Experimental results

compound, source, cell volume V [Å³]
"Na (Im-3m, 2 atoms per cell)", experimental, 78
"Zr2Cr4Si5 (Ibam, Z = 4)", experimental, 616
"ZrO2 (P42/nmc, Z = 2, diffraction)", experimental, 67
"FeGe (B35 (CoSn-type) kagome, P6/mmm, 6 atoms per cell, single crystal, 270 K, synchrotron single-crystal XRD)", experimental, 87